First-principles data

Task: estimate the PBEsol result for LaPt [Cmcm, #63].
Answer: volume 24.3 Å³/atom

Q: What does r2SCAN give for SrCaMg2Au4 [R-3m, #166]?
A: The resistivity times mean free path along worst axis is 25.7 ×10⁻¹⁶ Ω m².

Task: estimate the r2SCAN result for MoZn [P21/m].
Answer: volume 14.7 Å³/atom

Q: What does r²SCAN+rVV10 give for AlSiTe [R-3m, #166]?
A: The volume is 27.1 Å³/atom.

Q: What does HSE06, with r²SCAN's spin-orbit correction give for MgCdGe2P4 [I-4] (light: 520, lifetime: 1, gap: HSE06, bands: semilocal)?
A: The calculated band gap in the cell is 2.18 eV.

Task: estimate the r2SCAN result for Sr2PdGa3 [Pmm2, #25].
Answer: elastic constant (C11) 51.8 GPa, elastic constant (C12) 27.0 GPa, elastic constant (C13) 43.7 GPa, elastic constant (C22) 107 GPa, elastic constant (C23) 42.7 GPa and elastic constant (C33) 93.8 GPa

Task: estimate the HSE06 result for kesterite CZTSe (+0.5% biaxial strain in the (100) plane).
Answer: calculated band gap 0.90 eV
Measurements on unstrained Cu2ZnSnSe4 (tetragonal (kesterite or stannite), I-4) find a band gap of 0.93 eV (300 K, spectroscopic ellipsometry).

Q: What does r2SCAN give for Ti3PtN [I4/mcm, #140]?
A: The states at Fermi level with spin-orbit coupling is 0.49 per eV per atom and the cohesive energy with spin-orbit coupling is 6.14 eV/atom.

Task: estimate the Boltzmann equation in PET-MAD, on a structure that the potential relaxed and DFT didn't result for Al2SbAs [I-42d, #122] (temperature: 300).
Answer: mean lattice thermal conductivity at 300 K by the Boltzmann equation in a learned potential 32.16 W/(m K), lattice thermal conductivity in its best direction at 300 K by the Boltzmann equation in a learned potential 32.87 W/(m K), lattice thermal conductivity in its worst direction at 300 K by the Boltzmann equation in a learned potential 30.73 W/(m K), ratio of the best direction's lattice thermal conductivity to the worst's at 300 K by the Boltzmann equation in a learned potential 1.07, mean lattice thermal conductivity with one isotope of each element at 300 K by the Boltzmann equation in a learned potential 32.67 W/(m K) and mean width of the phonons, as a share of their frequency, at 300 K by the Boltzmann equation in a learned potential 0.29 %

Q: What does r²SCAN+rVV10 give for Ba2AgHfSe5 [Cmc21]?
A: The states at the Fermi level is 0.36 per eV per atom.

Q: What does r2SCAN give for SrCaLa2Co [P4/mmm]?
A: The bulk modulus is 30 GPa.

Task: estimate the SOGGA result for La2Fe3ZnSb4 [P-4m2].
Answer: formation energy -0.41 eV/atom

Task: estimate the HSE06 result for strontium replacing potassium in α-potassium bifluoride.
Answer: transition level above valence band (+1/0) 9.18 eV and transition level below conduction band (+1/0) 0.22 eV

Q: What does GW (G0W0 from r²SCAN) give for SnGeS3 [P21/c, #14]?
A: The calculated least direct gap is 2.70 eV, the quasiparticle weight at valence top is 0.77, the quasiparticle weight at conduction bottom is 0.78, the calculated band gap with spin-orbit coupling is 2.54 eV and the calculated least direct gap with spin-orbit coupling is 2.69 eV.
Measurements on SnGeS3 (P21/c) find a band gap of 2.23 eV.

Q: What does r2SCAN give for NdPdSb2 [P4/nmm]?
A: The resistivity times mean free path along worst axis is 44.1 ×10⁻¹⁶ Ω m².

Task: estimate the r²SCAN shifted to the HSE06 gap result for K3LaGe2O7 [P63/mmc, #194].
Answer: refractive index at long wavelengths 1.63, electronic permittivity 2.67, refractive index at 589 nm 1.65, birefringence at long wavelengths 0.004, birefringence at 589 nm 0.004 and Abbe number 45

Task: estimate the r²SCAN+U result for KNa2FeO3 [Pnma, #62].
Answer: energy above hull 0.0 meV/atom and density 3.05 g/cm³

Task: estimate the r2SCAN result for Co3MnSe4 [P-43m].
Answer: net magnetic moment 0.00 μB/atom

Q: What does AMSET (on r²SCAN's bands) give for Ag2CdSiTeS3 [Cm, #8]?
A: The mobility of electrons in the cell is 197.8 cm²/(V s) and the mobility of holes in the cell is 15.8 cm²/(V s).

Task: estimate the r²SCAN+U result for a (0 1 0) slab of wolframite-type manganese molybdate.
Answer: surface ionization energy 6.06 eV

Task: estimate the r2SCAN result for Ca2HgO2Br2 [C2/m, #12].
Answer: mean electron effective mass 0.56 m_e

Q: What does r2SCAN give for Y3Pd3In2Sn [Amm2, #38]?
A: The colour CIELAB (L*) is 75, the colour CIELAB (a*) is 2, the colour CIELAB (b*) is 0.00 and the colour CIELAB (C*) is 2.

Task: estimate the r2SCAN result for a (1 0 -1) slab of mercury(II) tellurite [P-1, #2].
Answer: surface energy 0.23 J/m2

Task: estimate the r2SCAN result for In2GeF6 [P-3m1, #164].
Answer: energy above hull 163 meV/atom, cohesive energy 3.88 eV/atom and density 4.84 g/cm³

Task: estimate the r²SCAN+rVV10 result for Sr2In2O5(100) covered by PbS(100).
Answer: shortest distance across 2.17 Å

Q: What does r2SCAN give for RaMg2RuH8 [P42/mmc, #131]?
A: The field gradient Vzz (Ra) is -21.9 ×10²¹ V/m², the field gradient's asymmetry (Ra) is 0.00, the field gradient Vzz (Mg) is 1.20 ×10²¹ V/m², the field gradient's asymmetry (Mg) is 0.17, the quadrupole coupling size (Mg) is 5.75 MHz and the highest NQR line (Mg) is 1.72 MHz.

Task: estimate the r²SCAN+rVV10 result for Na2LaTmTe4 [P2/m].
Answer: electron density of states mass 0.88 m_e, effective density of conduction states at 300 K 2.1e+19 per cm³, distance to the next conduction band 0.05 eV, hole mass 0.74 m_e, hole density of states mass 1.1 m_e and effective density of valence states at 300 K 2.9e+19 per cm³

Task: estimate the r²SCAN+U result for Cr4OF11 [P1, #1].
Answer: bulk over shear modulus 1.00, longitudinal sound speed 5.49 km/s, transverse sound speed 3.60 km/s, mean sound speed 3.94 km/s, Debye temperature 521 K and minimum lattice thermal conductivity 1.4 W/(m K)

Task: estimate the r²SCAN+rVV10 result for silver gallium oxide [Pna21, #33].
Answer: calculated band gap 0.71 eV
In the lab, AgGaO2 (Pna21) shows a band gap of 2.1 eV (β).

Task: estimate the r2SCAN result for Mg2SiGeSe6 [R3, #146].
Answer: formation energy -0.65 eV/atom

Q: What does SOGGA11 give for phosphorus replacing sulfur in AgCu2GaS4 [I-42m, #121] (1 in 16) (remark: doubtful: it includes the strain energy of another functional's geometry)?
A: The substitution energy is 0.78 eV.

Q: What does r²SCAN+rVV10 shifted to the HSE06 gap give for SbPO2F6 [P-1, #2]?
A: The onset of direct absorption at 1 per μm is 7.47 eV, the calculated onset above band gap is 0.55 eV, the onset of direct absorption at 10 per μm is 7.94 eV, the direct absorption at 589 nm is 0.00 per μm and the efficiency of an ideal solar cell 0.5 μm thick by direct absorption is 0.0 %.